formula & method & cell volume V \\
\hline
Sr3Co2Cl2O5 (I4/mmm, Z = 2, diffraction) & experiment & 361.4 Å³, or 15.06 Å³ per atom \\
Ag2ZnSnS4 (pirquitasite, I-4, 16 atoms per cell, X-ray diffraction) & experiment & 362.5 Å³, or 22.66 Å³ per atom \\
Cr23C6 (complex fcc, D8_4 type, Fm-3m, 116 atoms per cell) & experiment & 1210 Å³, or 10.43 Å³ per atom \\
BiCuSeO (ZrCuSiAs-type tetragonal, P4/nmm, 8 atoms per cell, ceramic, 300 K, XRD Rietveld refinement) & experiment & 137.5 Å³, or 17.19 Å³ per atom \\
C4H8O5N2 (Pnma, 76 atoms per cell, 217 K, diffraction) & experiment & 702.7 Å³, or 9.25 Å³ per atom \\
HgBa2Ca2Cu3O8 (P4/mmm, Z = 1) & experiment & 233.7 Å³, or 14.61 Å³ per atom \\
C (diamond, Fd-3m, 8 atoms per cell, 298 K, recovered after high-pressure laser heating, powder XRD) & experiment & 45.38 Å³, or 5.67 Å³ per atom \\
Th3Al2 (tetragonal, P4/mbm, Z = 2) & experiment & 279.3 Å³, or 27.93 Å³ per atom \\